| compound | cell volume [Å³], measured |
|---|---|
| Li2AgGe (R-3m, hexagonal axes, Z = 12, 150 K, diffraction) | 729.7 |
| Mn3CuN (Pm-3m, 5 atoms per cell, 295 K) | 59.59 |
| LiH5C2S (P21/c, 36 atoms per cell, diffraction) | 405.5 |
| Mg10Si3H4O18 (Pnn2, Z = 2, diffraction) | 625.7 |
| Sr5Si3 (I4/mcm, Z = 4, 298 K, diffraction) | 1029 |
| Nb5Ga3 (I4/mcm, 32 atoms per cell, diffraction) | 536.9 |
| TlBa2CaCu2O7 (P4/mmm, 13 atoms per cell) | 189.7 |
| MgSnF6 (LiSbF6 type, R-3, hexagonal axes, Z = 3) | 331.6 |